Computed values

compound; symmetry; case; expt.; method; remark; result
BaF2(110)/Ru(10-10) interface; -; -; -; r2SCAN+rVV10; "an idealized interface; this method failed its lab check"; "clamped-ion inverse interface capacitance -0.5 m²/F; ΔEOT (frozen ions) -0.2 Å"
Mg3Nb6O11; P-3m1; -; -; HSE06+SOC; -; "intrinsic σ/τ at 600 K 8.8e-05 ×10¹⁸ per Ω m s; intrinsic σ/τ at 900 K 0.0074 ×10¹⁸ per Ω m s"
GeV2O4F2; No. 62; -; volume 11.33 Å³/atom (diffraction); r2SCAN+U; -; cell volume per atom 11.5 A^3/atom
Tb2Fe12P7; No. 6; -; -; r²SCAN; -; "shear modulus G 80 GPa; E-modulus 197 GPa"
2H β-gallium selenide; -; temperature: 300, carriers: holes, doping: 19; hole mobility 60 cm²/(V s) (hexagonal, in the basal plane); AMSET in r2SCAN with spin-orbit coupling; -; "p-type carrier mobility at 300 K computed with AMSET 134 cm²/Vs; p-type Seebeck coefficient S (10¹⁹ cm⁻³, 300 K, AMSET) 221 μV K⁻¹"
SrZnF4(101) contacted by Sc2C(01-11); -; -; -; r2SCAN+rVV10 with HSE06 band edges; this method failed a lab check: a barrier's change between two metals on one substrate; "barrier height ΦBn 0.70 eV; barrier height ΦBp 6.96 eV"
ZrSe2S; No. 11; hole transport; -; r2SCAN+SOC; The undoped crystal's own electrons and holes change the coefficient by 10 μV/K or more up to 10¹⁸ per cm³ at 600 K and up to 10¹⁹ at 900 K, and the second set's often at heavier doping and lower temperature too. Those values, of which some even have their sign reversed, hang on the gap, and on giving electrons and holes the same relaxation time. r2SCAN usually makes a gap too narrow. HSE06 gives these bands a gap of 1.25 eV; "thermopower at 600 K for a doping level of 1e+18 cm⁻³ 579 μV K⁻¹; thermopower at 600 K for a doping level of 1e+19 cm⁻³ 537 μV K⁻¹; thermopower at 600 K for a doping level of 1e+20 cm⁻³ 342 μV K⁻¹; thermopower at 600 K for a doping level of 1e+21 cm⁻³ 153 μV K⁻¹"
La3Ge2Cl; No. 71; -; -; r²SCAN; -; "optical reflectivity R at 450 nm 38 %; optical reflectivity R at 550 nm 36 %; optical reflectivity R at 633 nm 34 %; optical reflectivity R at 650 nm 34 %"
Rb2Hg2SnTe4; No. 12; neodymium incorporated on the mercury sublattice; -; r2SCAN+rVV10 with HSE06 band edges; 4f levels left out; "charge-state transition level (0/+) referenced to the VBM 0.74 eV; charge-state transition level (0/+) under the CBM 0.00 eV"
Hf4PdGa; No. 97; -; -; r²SCAN; -; "ħω_p 2.97 eV; √⟨v_F²⟩ 2.83 ×10⁵ m/s; λ × ρ0 17.9 ×10⁻¹⁶ Ω m²; min. plasma freq. 2.08 eV; maximum plasma frequency 4.22 eV; product of bulk resistivity and mean free path (ρ0λ) along the optimal axis 10.3 ×10⁻¹⁶ Ω m²"
Cd5HgSSe5; No. 146; -; -; LDA; doubtful: it includes the strain energy of another functional's geometry; formation energy -0.49 eV/atom
MgZn2S3; No. 115; -; -; LDA; -; calculated bandgap 2.20 eV
BaZrBi2; No. 166; -; -; r2SCAN+rVV10; -; "absorptive part of the interband relative permittivity at 0.5 eV 6.5; absorptive part of the interband relative permittivity at 0.75 eV 23; absorptive part of the interband relative permittivity at 1 eV 24; absorptive part of the interband relative permittivity at 1.25 eV 20; absorptive part of the interband relative permittivity at 1.5 eV 16; absorptive part of the interband relative permittivity at 2 eV 9.4"
LiVSe2; No. 160; (0001) plane strained biaxially by +1.5%; -; HSE06; -; out-of-plane strain normal to (0001) -0.745 %
CaTiW(PO4)3; Cc; -; -; r2SCAN+U; -; "single-crystal elastic constant C11 218 GPa; single-crystal elastic constant C12 115 GPa; single-crystal elastic constant C13 96.3 GPa; single-crystal elastic constant C22 194 GPa; single-crystal elastic constant C23 106 GPa; single-crystal elastic constant C33 182 GPa"
C8H3ClN4S4; P21/c; -; -; r2SCAN+rVV10; -; formation energy 0.28 eV/atom
RbTa(PO4)2; C2/m; -; -; r²SCAN; -; bulk modulus B 33 GPa
(3 1 0)-oriented InSn2Br5 surface; No. 140; -; -; r2SCAN+rVV10; -; surface energy 0.25 J m-2
TiAgZnCd; No. 99; -; -; PET-OMAD-S (machine-learned potential); -; bulk modulus B 103 GPa
TiMoS3Se; No. 8; in the TiZrS3Se lattice; -; HSE03; -; calculated bandgap 0.00 eV
Y3ZrS6; R-3; -; -; r²SCAN; -; "shear modulus G 23.9 GPa; E-modulus 64.4 GPa; lateral contraction ratio ν 0.35; density 3.69 g/cm^3; K 70.6 GPa; universal anisotropy index A^U 0.27"
beta-BaCu4S3; -; promethium incorporated on the copper sublattice, Wyckoff site 8f, x = 0, y = 0.09, z = 0.52, optimal growth conditions for forming this defect; -; r2SCAN with HSE06 band edges; "further charges may be stable; The perfect crystal gains by a distortion that a defect or a carrier set off in another calculation, so it is probably unstable at 0 K, and these numbers are for the undistorted form"; defect formation energy E^f for a mid-gap Fermi level 1.91 eV
Nb4AuSnC2; P-6m2; -; -; r²SCAN; -; "N_4d(EF) of Nb in states/(eV·Nb atom) 0.66; N_5d(EF) of Au in states/(eV·Au atom) 0.16; N_5s(EF) of Sn in states/(eV·Sn atom) 0.093; N_5p(EF) of Sn in states/(eV·Sn atom) 0.30; N_2p(EF) of C in states/(eV·C atom) 0.11"
MnNi9Si2; No. 123; -; -; r²SCAN; -; Mn magnetic moment 3.57 Bohr magnetons